Simulation summary

r2SCAN gives Ag4TeO5 (I4/m, No. 87) a calculated band gap of 0.12 eV.
PBEsol gives NbW4Cr5 (P4/mmm, No. 123) a density of states within about 0.2 eV of the Fermi level of 0.672 states/eV per atom, a shear modulus (Hill average) of 123.8 GPa, a Young's modulus (Hill average) of 324.4 GPa, an elastic constant C11 of 516.8 GPa, an elastic constant C12 of 166.2 GPa and an elastic constant C13 of 171.1 GPa.
r2SCAN with HSE06 band edges gives a H interstitial defect in Na2PtSe2 (Cmc2_1, No. 36) a zero phonon line (hole capture at charge 0) of 1.13 eV and a relaxation energy (hole capture at charge 0) of 1.03 eV.
r2SCAN predicts that PtCu2Au (Fm-3m) has a permittivity at 633 nm (ε1) of -9.6 and a permittivity at 633 nm (ε2) of 15.
r2SCAN gives Li5NCl2 (R-3m) (at 300 K) a lattice thermal conductivity within one 100 nm grain (a) of 2.5 W/(m K), a lattice thermal conductivity within one 100 nm grain (b) of 2.5 W/(m K) and a lattice thermal conductivity within one 100 nm grain (c) of 1.4 W/(m K).
In experiments on SrS (Fm-3m), the band gap is 4.1 eV. DD-r2SCANH with spin-orbit coupling predicts that rock-salt SrS (Fm-3m) (on the r2SCAN+rVV10 structure) has a calculated band gap of 4.25 eV.
r2SCAN gives TaNi2Zn3 (P4/mmm) a density of states within about 0.2 eV of the Fermi level of 0.482 states/eV per atom.
r2SCAN+rVV10 predicts that C16H12CoN6S2 (C2/c, No. 15) has a site moments (Co) of 2.53 μB.
r2SCAN+U predicts that ScIn2CrO6 (R3) has a rms displacement at 298 K (Sc, c) of 0.065 Å, a rms displacement at 298 K (Sc, perpendicular to c) of 0.063 Å, a rms displacement at 298 K (In, c) of 0.068 Å, a rms displacement at 298 K (In, perpendicular to c) of 0.061 Å, a rms displacement at 298 K (Cr, c) of 0.058 Å and a rms displacement at 298 K (Cr, perpendicular to c) of 0.055 Å.
r2SCAN gives ScRh3Ge (Pnma) a net magnetic moment of 0.00 μB/atom.
r2SCAN+rVV10 gives MnHfSe4 (P2/m) a mean Bader basin volume (Mn) of 10.5 Å³, a mean Bader basin volume (Hf) of 12.9 Å³ and a mean Bader basin volume (Se) of 29.0 Å³.
r2SCAN predicts that HfTa2Sb (Cmcm) has a states at the Fermi level of 0.47 per eV per atom.
r2SCAN predicts that Ca12Zn6Al (Im-3, No. 204) has a unscreened plasma energy of free electrons of 2.29 eV, a lowest plasmon of 10.37 eV, a plasmonic quality −ε1/ε2 at 633 nm of 1.4, a sunlight absorbed by an opaque piece of 31 %, a daylight through a 10 nm film of 46 % and a mean interband ε2 from 800 to 2500 nm of 39.
r2SCAN + SOC gives Sc4TiCo5 (P4/mmm, No. 123) a spin magnetisation of 0.13 T.
r2SCAN predicts that Y4IrZn3 (P4/mmm, No. 123) has a shear modulus of 39.0 GPa, a Young's modulus of 100 GPa, a Poisson ratio of 0.28, a density of 7.06 g/cm³, a hydrostatic bulk modulus of 77.4 GPa and a universal anisotropy index of 0.46.
r2SCAN+rVV10 gives CeSb (P4/mmm) an electrons per atom (filled shells, Ce 5d) of 2.1, an electrons per atom (filled shells, Ce 4f) of 1.2, a band centre from the Fermi level (filled shells, Ce 4f) of -0.53 eV, an electrons per atom (filled shells, Sb 5s) of 1.5, a band centre from the Fermi level (filled shells, Sb 5s) of -9.41 eV and an electrons per atom (filled shells, Sb 5p) of 3.5.
r2SCAN + SOC predicts that holes in La2GeMoO8 (I-4) (remark: The holes are so heavy that they may hop rather than move in bands, which the calculation assumes) has a Seebeck coefficient at 600 K (doping 1e+18 per cm³) of 838 μV/K, a Seebeck coefficient at 600 K (doping 1e+19 per cm³) of 639 μV/K, a Seebeck coefficient at 600 K (doping 1e+20 per cm³) of 441 μV/K and a Seebeck coefficient at 600 K (doping 1e+21 per cm³) of 242 μV/K.
r2SCAN+rVV10 predicts that La16VCu15Sb32 (I-42m, No. 121) has a density of 7.43 g/cm³, an energy above competing phases of 11 meV/atom, a cohesive energy of 4.34 eV/atom and a states at Fermi level of 0.30 per eV per atom.
r2SCAN+U gives Ca4Mn4O11 (P2_1, No. 4) a net magnetic moment of 0.00 μB/atom.
Experiment gives K2NaCa2TiSi7O19(OH) (P-1) a density of 2.82 g/cm³ (tinaksite). r2SCAN predicts that tinaksite (K2NaCa2TiSi7O19(OH)) has a shear modulus of 39.7 GPa, a Young's modulus of 99.4 GPa, a Poisson ratio of 0.25, a density of 2.81 g/cm³, a hydrostatic bulk modulus of 62.6 GPa and a universal anisotropy index of 0.78.
PBEsol predicts that Ta2WN3 (P-62c) (on the lattice of Ta2NbN3) has a lowest optical phonon at the zone centre (negative if imaginary) of 103.2 cm⁻¹.
When Y2Si2O7 (C2/m) is measured, the linear thermal expansion coefficient is 4.73 10⁻⁶/K (powder, 298.15 to 1773.15 K, high-temperature X-ray diffraction). r2SCAN predicts that beta-Y2Si2O7 (C2/m, No. 12) (remark: doubtful: two programs disagree under PBEsol) has a mean linear thermal expansion coefficient at 300 K of 1.255 10⁻⁶/K.
r2SCAN predicts that MgAl2S4 (I-4) has a mean linear thermal expansion at 300 K in the full quasi-harmonic approximation by r2SCAN of 6.5 10⁻⁶/K and a share of the positive part of the expansion at 300 K that modes with a negative Grüneisen parameter cancel, by r2SCAN of 5 %.
LC-ωPBE predicts that BaSrCdAs2 (Cmc21) has a calculated smallest direct gap of 5.478 eV.